First-principles data

crystal & space group & case & functional & remark & result & expt. \\
\hline
GeMg$_{2}$Ru$_{2}$ & P4/mbm & - & DFT-r2SCAN & - & hull distance 27 meV atom⁻¹; cohesive energy (E$_{coh}$) 4.22 eV/atom; Fermi-level density of states 0.46 per eV per atom; bare Sommerfeld coefficient 5.45 mJ/(mol K²); volumetric mass density 6.46 g/cc & - \\
NaO$_{4}$Pd$_{3}$ & Pm$\bar{3}$n & - & DFT-r2SCAN & - & hull distance 0.0 meV atom⁻¹; cohesive energy (E$_{coh}$) 3.98 eV/atom; Fermi-level density of states 0.31 per eV per atom; bare Sommerfeld coefficient 5.84 mJ/(mol K²); volumetric mass density 7.42 g/cc & - \\
Cd2Sn2SbAs3 & C2 & - & r2SCAN+rVV10 & - & lattice vibrational entropy at 50 K 60.0 J/(mol K); lattice vibrational entropy at 100 K 138.4 J/(mol K); lattice vibrational entropy at 200 K 252.8 J/(mol K); lattice vibrational entropy at 298 K 327.2 J/(mol K); lattice vibrational entropy at 600 K 464.0 J/(mol K); lattice vibrational entropy at 1000 K 564.8 J/(mol K) & - \\
LaP$_{2}$Sc & R$\bar{3}$m & - & DFT-PBEsol & - & S at 298.15 K 114.72 J/(mol K) & - \\
AlBaGa$_{2}$Zn & I$\bar{4}$m2 & - & DFT-r2SCAN & - & hull distance 0.0 meV atom⁻¹; cohesive energy (E$_{coh}$) 2.98 eV/atom; Fermi-level density of states 0.34 per eV per atom; bare Sommerfeld coefficient 4.00 mJ/(mol K²); volumetric mass density 5.54 g/cc & - \\
La4AsTe2Se & P2/m & - & r2SCAN+rVV10 & - & hull distance 0.0 meV atom⁻¹; cohesive energy (E$_{coh}$) 5.45 eV/atom; Fermi-level density of states 0.46 per eV per atom; bare Sommerfeld coefficient 8.80 mJ/(mol K²); volumetric mass density 6.41 g/cc; ΔE$_{f}$ with SOC -1.986 eV/atom & - \\
Ca3Ga9Al2 & Immm & - & DFT-r2SCAN & - & hull distance 53 meV atom⁻¹; cohesive energy (E$_{coh}$) 3.17 eV/atom; Fermi-level density of states 0.32 per eV per atom; bare Sommerfeld coefficient 10.6 mJ/(mol K²); volumetric mass density 4.88 g/cc & - \\
As$_{2}$Ca$_{4}$N & I4/mmm & - & DFT-r2SCAN & - & hull distance 59 meV atom⁻¹; cohesive energy (E$_{coh}$) 3.93 eV/atom; Fermi-level density of states 0.43 per eV per atom; bare Sommerfeld coefficient 7.14 mJ/(mol K²); volumetric mass density 3.30 g/cc & - \\
Au$_{4}$BaCa$_{2}$Y & R$\bar{3}$m & - & DFT-r2SCAN & - & hull distance 56 meV atom⁻¹; cohesive energy (E$_{coh}$) 3.81 eV/atom; Fermi-level density of states 0.60 per eV per atom; bare Sommerfeld coefficient 11.36 mJ/(mol K²); volumetric mass density 8.70 g/cc; ΔE$_{f}$ with SOC -0.817 eV/atom & - \\
calcite-type scandium borate (ScBO3) & - & - & DFT-r2SCAN & - & lattice vibrational entropy at 50 K 1.5 J/(mol K); lattice vibrational entropy at 100 K 11.0 J/(mol K); lattice vibrational entropy at 200 K 40.0 J/(mol K); lattice vibrational entropy at 298 K 67.0 J/(mol K); lattice vibrational entropy at 600 K 132.0 J/(mol K); lattice vibrational entropy at 1000 K 189.0 J/(mol K) & - \\
Al$_{3}$CuFe$_{2}$ & P4/mmm & - & DFT-r2SCAN & - & hull distance 44 meV atom⁻¹; cohesive energy (E$_{coh}$) 4.21 eV/atom; Fermi-level density of states 0.61 per eV per atom; bare Sommerfeld coefficient 8.64 mJ/(mol K²); volumetric mass density 5.74 g/cc & - \\
Ca$_{2}$IrRh$_{3}$Si$_{4}$ & P$\bar{4}$m2 & - & DFT-r2SCAN & - & hull distance 82 meV atom⁻¹; cohesive energy (E$_{coh}$) 5.59 eV/atom; Fermi-level density of states 0.43 per eV per atom; bare Sommerfeld coefficient 10.2 mJ/(mol K²); volumetric mass density 6.92 g/cc; ΔE$_{f}$ with SOC -0.954 eV/atom & - \\
ReGa5 & Cmce & - & DFT-r2SCAN & - & hull distance 1 meV atom⁻¹; cohesive energy (E$_{coh}$) 3.74 eV/atom; Fermi-level density of states 0.22 per eV per atom; bare Sommerfeld coefficient 3.06 mJ/(mol K²); volumetric mass density 8.25 g/cc; ΔE$_{f}$ with SOC -0.106 eV/atom & - \\
FeSi$_{2}$V & Immm & - & DFT-r2SCAN & - & hull distance 35 meV atom⁻¹; cohesive energy (E$_{coh}$) 5.05 eV/atom; Fermi-level density of states 0.45 per eV per atom; bare Sommerfeld coefficient 4.20 mJ/(mol K²); volumetric mass density 5.62 g/cc & - \\
TaBO4 & I41/amd & - & r2SCAN, harmonic, at constant volume & - & lattice specific heat at 298 K in the harmonic approximation (r2SCAN) 88.8 J/(mol K) & - \\
Ru2PdZn9 & P4/mmm & - & DFT-r2SCAN & - & hull distance 25 meV atom⁻¹; cohesive energy (E$_{coh}$) 2.71 eV/atom; Fermi-level density of states 0.50 per eV per atom; bare Sommerfeld coefficient 14.3 mJ/(mol K²); volumetric mass density 9.16 g/cc & - \\
Fe$_{5}$TaTi$_{4}$ & P4/mmm & - & DFT-r2SCAN & - & hull distance 26 meV atom⁻¹; cohesive energy (E$_{coh}$) 5.18 eV/atom; Fermi-level density of states 0.41 per eV per atom; bare Sommerfeld coefficient 9.6 mJ/(mol K²); volumetric mass density 8.27 g/cc; ΔE$_{f}$ with SOC -0.180 eV/atom & - \\
Ce$_{3}$Pb$_{5}$Sn$_{2}$ & Cmmm & - & DFT-r2SCAN & - & hull distance 0.0 meV atom⁻¹; cohesive energy (E$_{coh}$) 3.83 eV/atom; Fermi-level density of states 0.55 per eV per atom; bare Sommerfeld coefficient 13.0 mJ/(mol K²); volumetric mass density 9.56 g/cc; ΔE$_{f}$ with SOC -0.603 eV/atom & - \\
hexagonal C40 titanium disilicide (TiSi2) & - & - & PBEsol+DMFT & - & linear specific heat coefficient γ 3.171 mJ/(mol K²) & TiSi2 (Fddd): Sommerfeld coefficient 3.36 mJ/(mol K²) (from 1.6 to 22 K, from the heat capacity, on a single crystal) \\
Ba$_{2}$MoO$_{6}$Sm & P$\bar{1}$ & - & r2SCAN+U & - & isochoric heat capacity C$_{V}$ at T = 50 K 56 J/(mol K); isochoric heat capacity C$_{V}$ at T = 100 K 117 J/(mol K); isochoric heat capacity C$_{V}$ at T = 200 K 181 J/(mol K); isochoric heat capacity C$_{V}$ at T = 298 K 210 J/(mol K); isochoric heat capacity C$_{V}$ at T = 600 K 237 J/(mol K); isochoric heat capacity C$_{V}$ at T = 1000 K 245 J/(mol K) & - \\
V8Pd & I4/mmm & at 1.5 GPa & PBEsol+DMFT & - & linear specific heat coefficient γ 27.288 mJ/(mol K²) & - \\
C4H6CdClN2O4P & P-1 & - & r2SCAN+rVV10 & - & lattice vibrational entropy at 50 K 27 J/(mol K); lattice vibrational entropy at 100 K 80 J/(mol K); lattice vibrational entropy at 200 K 179 J/(mol K); lattice vibrational entropy at 298 K 258 J/(mol K); lattice vibrational entropy at 600 K 452 J/(mol K); lattice vibrational entropy at 1000 K 636 J/(mol K) & - \\
As$_{29}$Te$_{56}$Se$_{15}$ glass (at.%) & - & - & r2SCAN+rVV10 & a learned potential made the glass & vibrational entropy at 300 K 5.71 k_B per atom; ZPE 20.4 meV atom⁻¹ & - \\
BaCo$_{2}$Fe$_{6}$O$_{24}$Sr$_{7}$ & Amm2 & - & r2SCAN+U & - & hull distance 33 meV atom⁻¹; Fermi-level density of states 0.14 per eV per atom; bare Sommerfeld coefficient 12.8 mJ/(mol K²); volumetric mass density 5.74 g/cc & - \\